First-principles data

compound & symmetry & theory & result & measured \\
\hline
Al$_{2}$O$_{3}$ & No. 148 & PET-OMAD-S (machine-learned potential) & lowest optical phonon frequency at Γ (imaginary shown as negative) 273.6 cm⁻¹; isotropically averaged linear thermal expansion coefficient (TEC) at 300 K 5.571 10⁻⁶/K; basal-plane linear expansion coefficient α$_{⊥}$ at 300 K 6.327 10⁻⁶/K; c-axis coefficient of thermal expansion (CTE) at 300 K 4.060 10⁻⁶/K; Grüneisen coefficient at a temperature of 300 K 1.067; C$_{p}$ at 300 K 81.70 J/(mol K) & Al2O3 (R-3c): heat capacity = 79 J/(mol K) (298.15 K, evaluated compilation); Al2O3 (corundum, R-3c): Grüneisen parameter = 1.32 (298 K); Al2O3 (phase not stated): linear thermal expansion coefficient = 7.5 10⁻⁶/K (ceramic, 298 to 773 K, 99.5% Al2O3); Al2O3 (sapphire, R-3c): linear thermal expansion coefficient = 7.3 10⁻⁶/K (in the basal plane), linear thermal expansion coefficient = 8.8 10⁻⁶/K (single crystal, along c) \\
Ge3SnO8 & P2/m & r2SCAN meta-GGA & lowest optical phonon frequency at Γ (imaginary shown as negative) 142.1 cm⁻¹; isotropically averaged linear thermal expansion coefficient (TEC) at 300 K 4.441 10⁻⁶/K; Grüneisen coefficient at a temperature of 300 K 1.096; C$_{p}$ at 300 K 209.3 J/(mol K); third-law entropy at 298.15 K 178.0 J/(mol K) & - \\
InAlPAs & No. 160 & r2SCAN meta-GGA & lowest optical phonon frequency at Γ (imaginary shown as negative) 65.07 cm⁻¹; isotropically averaged linear thermal expansion coefficient (TEC) at 300 K 4.809 10⁻⁶/K; basal-plane linear expansion coefficient α$_{⊥}$ at 300 K 4.789 10⁻⁶/K; c-axis coefficient of thermal expansion (CTE) at 300 K 4.850 10⁻⁶/K; Grüneisen coefficient at a temperature of 300 K 0.683; C$_{p}$ at 300 K 89.20 J/(mol K) & - \\
ordered CdS$_{0.25}$Se$_{0.75}$ & No. 115 & PET-OMAD-S (machine-learned potential) & lowest optical phonon frequency at Γ (imaginary shown as negative) 36.64 cm⁻¹; isotropically averaged linear thermal expansion coefficient (TEC) at 300 K 3.524 10⁻⁶/K; Grüneisen coefficient at a temperature of 300 K 0.387; C$_{p}$ at 300 K 47.80 J/(mol K); third-law entropy at 298.15 K 83.34 J/(mol K) & - \\
CaNiC$_{2}$ & No. 38 & r2SCAN meta-GGA & lowest optical phonon frequency at Γ (imaginary shown as negative) 216.1 cm⁻¹; isotropically averaged linear thermal expansion coefficient (TEC) at 300 K 9.778 10⁻⁶/K; Grüneisen coefficient at a temperature of 300 K 1.306; C$_{p}$ at 300 K 75.48 J/(mol K); third-law entropy at 298.15 K 72.84 J/(mol K) & - \\
ordered Ga$_{0.25}$Al$_{0.75}$Sb & No. 121 & DFT (PBEsol) & lowest optical phonon frequency at Γ (imaginary shown as negative) 57.89 cm⁻¹; isotropically averaged linear thermal expansion coefficient (TEC) at 300 K 3.952 10⁻⁶/K; Grüneisen coefficient at a temperature of 300 K 0.482; C$_{p}$ at 300 K 46.14 J/(mol K); third-law entropy at 298.15 K 69.74 J/(mol K) & - \\
BaSnO$_{3}$ & No. 63 & DFT (PBEsol) & lowest optical phonon frequency at Γ (imaginary shown as negative) 74.35 cm⁻¹; isotropically averaged linear thermal expansion coefficient (TEC) at 300 K 8.900 10⁻⁶/K; Grüneisen coefficient at a temperature of 300 K 1.439; C$_{p}$ at 300 K 105.05 J/(mol K); third-law entropy at 298.15 K 117.00 J/(mol K) & BaSnO3 (cubic, Pm-3m): linear thermal expansion coefficient = 9.3 10⁻⁶/K (ceramic, 300 to 1773 K, about 95% dense, dilatometry) \\
Ga2BSb3 & P3m1 & PET-OMAD-S (machine-learned potential) & lowest optical phonon frequency at Γ (imaginary shown as negative) 38.93 cm⁻¹; isotropically averaged linear thermal expansion coefficient (TEC) at 300 K 6.210 10⁻⁶/K; basal-plane linear expansion coefficient α$_{⊥}$ at 300 K 7.813 10⁻⁶/K; c-axis coefficient of thermal expansion (CTE) at 300 K 3.003 10⁻⁶/K; Grüneisen coefficient at a temperature of 300 K 0.729; C$_{p}$ at 300 K 136.92 J/(mol K) & - \\
Hf$_{2}$O & No. 164 & DFT (PBEsol) & lowest optical phonon frequency at Γ (imaginary shown as negative) 92.60 cm⁻¹; isotropically averaged linear thermal expansion coefficient (TEC) at 300 K 8.048 10⁻⁶/K; basal-plane linear expansion coefficient α$_{⊥}$ at 300 K 6.582 10⁻⁶/K; c-axis coefficient of thermal expansion (CTE) at 300 K 10.98 10⁻⁶/K; Grüneisen coefficient at a temperature of 300 K 1.847; C$_{p}$ at 300 K 69.09 J/(mol K) & - \\
SrRhAl$_{4}$Si$_{2}$ & No. 123 & r2SCAN meta-GGA & lowest optical phonon frequency at Γ (imaginary shown as negative) 102.6 cm⁻¹; isotropically averaged linear thermal expansion coefficient (TEC) at 300 K 10.47 10⁻⁶/K; Grüneisen coefficient at a temperature of 300 K 1.485; C$_{p}$ at 300 K 181.52 J/(mol K); third-law entropy at 298.15 K 204.56 J/(mol K) & - \\
ZrTiGe2O8 & Immm & DFT (PBEsol) & lowest optical phonon frequency at Γ (imaginary shown as negative) 60.82 cm⁻¹; isotropically averaged linear thermal expansion coefficient (TEC) at 300 K 4.966 10⁻⁶/K; Grüneisen coefficient at a temperature of 300 K 1.107; C$_{p}$ at 300 K 222.2 J/(mol K); third-law entropy at 298.15 K 196.1 J/(mol K) & - \\
MgTiO$_{3}$ & No. 12 & r2SCAN meta-GGA & lowest optical phonon frequency at Γ (imaginary shown as negative) 112.8 cm⁻¹; isotropically averaged linear thermal expansion coefficient (TEC) at 300 K 6.443 10⁻⁶/K; Grüneisen coefficient at a temperature of 300 K 0.920; C$_{p}$ at 300 K 91.40 J/(mol K); third-law entropy at 298.15 K 82.15 J/(mol K) & MgTiO3 (R-3): linear thermal expansion coefficient = 9.2 10⁻⁶/K (313 to 673 K, commercial dielectric ceramic grade), heat capacity = 91.88 J/(mol K) (298 K), standard entropy = 74.52 J/(mol K) (298 K) \\
Al$_{2}$Ru & No. 123 & r2SCAN meta-GGA & lowest optical phonon frequency at Γ (imaginary shown as negative) 127.8 cm⁻¹; isotropically averaged linear thermal expansion coefficient (TEC) at 300 K 8.384 10⁻⁶/K; Grüneisen coefficient at a temperature of 300 K 1.671; C$_{p}$ at 300 K 66.18 J/(mol K); third-law entropy at 298.15 K 68.67 J/(mol K) & Al2Ru (orthorhombic TiSi2 type, Fddd): heat capacity = 62.01 J/(mol K) (ceramic, 300 K, laser flash) \\
PdTe$_{2}$ & No. 205 & r2SCAN meta-GGA & lowest optical phonon frequency at Γ (imaginary shown as negative) 59.32 cm⁻¹; C$_{p}$ at 300 K 74.58 J/(mol K); third-law entropy at 298.15 K 137.58 J/(mol K) & PdTe2 (P-3m1): heat capacity = 18.31 cal/(mol K) (298 K), standard entropy = 30.25 cal/(mol K) (298 K) \\
NbAl & No. 65 & DFT (PBEsol) & lowest optical phonon frequency at Γ (imaginary shown as negative) 172.7 cm⁻¹; isotropically averaged linear thermal expansion coefficient (TEC) at 300 K 7.714 10⁻⁶/K; Grüneisen coefficient at a temperature of 300 K 1.552; C$_{p}$ at 300 K 46.08 J/(mol K); third-law entropy at 298.15 K 52.36 J/(mol K) & - \\
Sr2CuO3 & Immm & DFT (PBEsol) & lowest optical phonon frequency at Γ (imaginary shown as negative) 120.2 cm⁻¹; isotropically averaged linear thermal expansion coefficient (TEC) at 300 K 12.23 10⁻⁶/K; Grüneisen coefficient at a temperature of 300 K 1.533; C$_{p}$ at 300 K 132.24 J/(mol K); third-law entropy at 298.15 K 148.56 J/(mol K) & - \\
ordered Mg$_{0.2}$Cd$_{0.8}$S & No. 119 & PET-OMAD-S (machine-learned potential) & lowest optical phonon frequency at Γ (imaginary shown as negative) 41.32 cm⁻¹; isotropically averaged linear thermal expansion coefficient (TEC) at 300 K 2.769 10⁻⁶/K; Grüneisen coefficient at a temperature of 300 K 0.311; C$_{p}$ at 300 K 45.96 J/(mol K); third-law entropy at 298.15 K 70.56 J/(mol K) & - \\
Ni$_{2}$CuAl & No. 47 & r2SCAN meta-GGA & lowest optical phonon frequency at Γ (imaginary shown as negative) 182.3 cm⁻¹; isotropically averaged linear thermal expansion coefficient (TEC) at 300 K 11.13 10⁻⁶/K; Grüneisen coefficient at a temperature of 300 K 1.838; C$_{p}$ at 300 K 92.76 J/(mol K); third-law entropy at 298.15 K 107.76 J/(mol K) & - \\
Zr$_{2}$S & No. 194 & r2SCAN meta-GGA & lowest optical phonon frequency at Γ (imaginary shown as negative) 85.89 cm⁻¹; isotropically averaged linear thermal expansion coefficient (TEC) at 300 K 6.587 10⁻⁶/K; basal-plane linear expansion coefficient α$_{⊥}$ at 300 K 5.508 10⁻⁶/K; c-axis coefficient of thermal expansion (CTE) at 300 K 8.745 10⁻⁶/K; Grüneisen coefficient at a temperature of 300 K 1.299; C$_{p}$ at 300 K 70.17 J/(mol K) & - \\
Sc$_{4}$Sb$_{3}$Se & No. 221 & DFT (PBEsol) & lowest optical phonon frequency at Γ (imaginary shown as negative) 65.61 cm⁻¹; isotropically averaged linear thermal expansion coefficient (TEC) at 300 K 13.00 10⁻⁶/K; Grüneisen coefficient at a temperature of 300 K 1.733; C$_{p}$ at 300 K 195.36 J/(mol K); third-law entropy at 298.15 K 282.88 J/(mol K) & - \\
In2GaAlSb4 & P-4m2 & r2SCAN meta-GGA & lowest optical phonon frequency at Γ (imaginary shown as negative) 40.01 cm⁻¹; isotropically averaged linear thermal expansion coefficient (TEC) at 300 K 5.965 10⁻⁶/K; Grüneisen coefficient at a temperature of 300 K 0.710; C$_{p}$ at 300 K 190.64 J/(mol K); third-law entropy at 298.15 K 314.64 J/(mol K) & - \\
Lu$_{2}$Se$_{3}$ & No. 12 & r2SCAN meta-GGA & lowest optical phonon frequency at Γ (imaginary shown as negative) 52.46 cm⁻¹; isotropically averaged linear thermal expansion coefficient (TEC) at 300 K 10.62 10⁻⁶/K; Grüneisen coefficient at a temperature of 300 K 1.034; C$_{p}$ at 300 K 121.60 J/(mol K); third-law entropy at 298.15 K 198.25 J/(mol K) & - \\
Lu2SbTe & P4/mmm & DFT (PBEsol) & lowest optical phonon frequency at Γ (imaginary shown as negative) 32.75 cm⁻¹; isotropically averaged linear thermal expansion coefficient (TEC) at 300 K 11.88 10⁻⁶/K; basal-plane linear expansion coefficient α$_{⊥}$ at 300 K 12.25 10⁻⁶/K; c-axis coefficient of thermal expansion (CTE) at 300 K 11.12 10⁻⁶/K; Grüneisen coefficient at a temperature of 300 K 1.669; C$_{p}$ at 300 K 100.08 J/(mol K) & - \\
cinnabar-type HgSe & P3221 & r2SCAN meta-GGA & lowest optical phonon frequency at Γ (imaginary shown as negative) 29.02 cm⁻¹; isotropically averaged linear thermal expansion coefficient (TEC) at 300 K 24.44 10⁻⁶/K; basal-plane linear expansion coefficient α$_{⊥}$ at 300 K 24.27 10⁻⁶/K; c-axis coefficient of thermal expansion (CTE) at 300 K 24.78 10⁻⁶/K; Grüneisen coefficient at a temperature of 300 K 0.787; C$_{p}$ at 300 K 49.28 J/(mol K) & HgSe (F-43m): Grüneisen parameter = 0.17 (high-temperature value, thermal expansion); HgSe (sphalerite, F-43m): linear thermal expansion coefficient = 5.46 10⁻⁶/K (300 K); HgSe (zinc blende, F-43m): heat capacity = 49.79 J/(mol K) (300 K) \\
GeTiO$_{4}$ & No. 65 & PET-OMAD-S (machine-learned potential) & lowest optical phonon frequency at Γ (imaginary shown as negative) 110.2 cm⁻¹; isotropically averaged linear thermal expansion coefficient (TEC) at 300 K 6.515 10⁻⁶/K; Grüneisen coefficient at a temperature of 300 K 1.377; C$_{p}$ at 300 K 110.22 J/(mol K); third-law entropy at 298.15 K 94.98 J/(mol K) & - \\
SnCuGe & No. 216 & r2SCAN meta-GGA & lowest optical phonon frequency at Γ (imaginary shown as negative) 114.3 cm⁻¹; isotropically averaged linear thermal expansion coefficient (TEC) at 300 K 17.63 10⁻⁶/K; Grüneisen coefficient at a temperature of 300 K 2.117; C$_{p}$ at 300 K 75.99 J/(mol K); third-law entropy at 298.15 K 129.36 J/(mol K) & - \\
V$_{3}$Ag & No. 65 & DFT (PBEsol) & lowest optical phonon frequency at Γ (imaginary shown as negative) 37.10 cm⁻¹; isotropically averaged linear thermal expansion coefficient (TEC) at 300 K 9.758 10⁻⁶/K; Grüneisen coefficient at a temperature of 300 K 1.789; C$_{p}$ at 300 K 97.16 J/(mol K); third-law entropy at 298.15 K 125.44 J/(mol K) & - \\
Ga3AsSb2 & P3m1 & r2SCAN meta-GGA & lowest optical phonon frequency at Γ (imaginary shown as negative) 47.56 cm⁻¹; isotropically averaged linear thermal expansion coefficient (TEC) at 300 K 7.136 10⁻⁶/K; basal-plane linear expansion coefficient α$_{⊥}$ at 300 K 7.484 10⁻⁶/K; c-axis coefficient of thermal expansion (CTE) at 300 K 6.441 10⁻⁶/K; Grüneisen coefficient at a temperature of 300 K 0.847; C$_{p}$ at 300 K 142.62 J/(mol K) & - \\
B19 MoRh & - & DFT (PBEsol) & lowest optical phonon frequency at Γ (imaginary shown as negative) 79.86 cm⁻¹; isotropically averaged linear thermal expansion coefficient (TEC) at 300 K 6.800 10⁻⁶/K; Grüneisen coefficient at a temperature of 300 K 2.172; C$_{p}$ at 300 K 48.42 J/(mol K); third-law entropy at 298.15 K 60.66 J/(mol K) & - \\
Ir2Pt & Immm & PET-OMAD-S (machine-learned potential) & lowest optical phonon frequency at Γ (imaginary shown as negative) 112.9 cm⁻¹; isotropically averaged linear thermal expansion coefficient (TEC) at 300 K 7.453 10⁻⁶/K; Grüneisen coefficient at a temperature of 300 K 2.515; C$_{p}$ at 300 K 73.02 J/(mol K); third-law entropy at 298.15 K 106.71 J/(mol K) & - \\
NiNbAl$_{2}$ & No. 123 & PET-OMAD-S (machine-learned potential) & lowest optical phonon frequency at Γ (imaginary shown as negative) 124.5 cm⁻¹; isotropically averaged linear thermal expansion coefficient (TEC) at 300 K 9.142 10⁻⁶/K; Grüneisen coefficient at a temperature of 300 K 1.623; C$_{p}$ at 300 K 90.88 J/(mol K); third-law entropy at 298.15 K 109.12 J/(mol K) & - \\
In$_{2}$Ga$_{2}$P$_{3}$Bi & No. 35 & r2SCAN meta-GGA & lowest optical phonon frequency at Γ (imaginary shown as negative) 50.04 cm⁻¹; isotropically averaged linear thermal expansion coefficient (TEC) at 300 K 5.597 10⁻⁶/K; Grüneisen coefficient at a temperature of 300 K 0.719; C$_{p}$ at 300 K 184.24 J/(mol K); third-law entropy at 298.15 K 271.04 J/(mol K) & - \\